Calculated properties

r²SCAN+U predicts that PdMgCuO₄ (Imma, #74) has a Curie Weiss temperature of 12 K.
r²SCAN predicts that MoNaTeO₆ (P-31c, #163) has a Curie Weiss temperature of -136 K.
r²SCAN+U predicts that NiAgF₃ (R-3, #148) has a Curie Weiss temperature of 0.97 K.
Experimentally, Sr2YRuO6 (P21/c) has a Curie-Weiss temperature of -292 K. r²SCAN gives Sr2YRuO6 (Fm-3m) a Curie Weiss temperature of -348 K.
r²SCAN+U predicts that MoMnSr₂O₆ (P1, #1) has a Curie Weiss temperature of -9.6 K.
r²SCAN+U predicts that CrGaIn₂O₆ (R3, #146) has a Curie Weiss temperature of 3.8 K.
r²SCAN+U gives Na2Ba3Cr4F20 (P21/c) a Curie Weiss temperature of 0.60 K.
r²SCAN+U gives Cu₂La₂O₅ (P4₂/m, #84) a Curie Weiss temperature of -107 K.
r²SCAN+U predicts that V₃Mn₂O₈ (C2/m, #12) has a Curie Weiss temperature of 42 K.
r²SCAN+U predicts that hexagonal FeNaCs₂F₆ has a Curie Weiss temperature of -1.3 K.
r²SCAN gives Sc₂MnRb₂S₆ (C2/m, #12) a Curie Weiss temperature of 27 K.
r²SCAN gives InAuTi₂ (P4/mmm, #123) a Curie Weiss temperature of 388 K.
Measurements on MnBr2 (P-3m1) find a Curie-Weiss temperature of -2 K (fit 70-180 K). r²SCAN+U+rVV10 gives MnBr₂ (R-3m, #166) a Curie Weiss temperature of 4.4 K.
r²SCAN predicts that TcCeBa₂O₆ (Fm-3m, #225) has a Curie Weiss temperature of -222 K.
r²SCAN+rVV10 gives C₁₉H₁₁Cl₂MnN₃ (P-1, #2) a Curie Weiss temperature of 0.050 K.
r²SCAN+U+rVV10 gives RbMnFeCl5 (C2/c) a Curie Weiss temperature of -112 K.